β-Lu₂Si₂O₇ by HSE06 -> calculated minimum direct energy gap 6.507 eV, harmonic average of the effective mass of holes over crystal directions 2.541 mₑ [measured: optical gap = 7.15 eV (10 K, exciton peak in synchrotron VUV luminescence excitation)]
ordered Mg₀.₅Zn₀.₅S₀.₇₅Te₀.₂₅ (space group P3m1) by HSE06 -> calculated minimum direct energy gap 1.123 eV
stannite Cu₂CdSnSe₄ (space group I4̄2m) by TPSSh -> calculated minimum direct energy gap 0.325 eV [measured: band gap = 0.96 eV]
LiYPtPb (space group F4̄3m), in the unit cell of LiYPtSn by HSE06 -> calculated minimum direct energy gap 1.140 eV